YGa2Al [P4/mmm] by DFT-r2SCAN -> B0 74 GPa
LuYN2 [R-3m] by DFT-r2SCAN -> B0 177 GPa
Sr2NiSi2 [C2/m] by DFT-r2SCAN -> B0 47 GPa
Ti4Pt5Zn [P4/mmm] by SevenNet-l3i5 (machine-learned potential) -> B0 161 GPa
Ba6NiAg [P-31c] by DFT-r2SCAN -> B0 12 GPa
ordered RuGe0.5Si0.5 [P4/mmm] by DFT-r2SCAN -> B0 256 GPa
C17H14CuN5S [P-1] by r²SCAN+rVV10 -> B0 14 GPa
orthorhombic LaGaO3 [Pnma] by rVV10, under hydrostatic pressure -> B0 153 GPa [experiment: bulk modulus 172 GPa (isothermal equation of state from diffraction to 2.2 GPa)]
selenate jarosite KFe3(SeO4)2(OH)6 by r²SCAN+U -> B0 54 GPa
SrIn2S4 [I422] by DFT-r2SCAN -> B0 35 GPa
YMgPtZn [F-43m] by DFT-r2SCAN -> B0 92 GPa
C17H19NO2 [P21] by r²SCAN+rVV10 -> B0 12 GPa